Lead
Electron affinity: 0.36 eV

Phosphorus
Electron affinity: 0.75 eV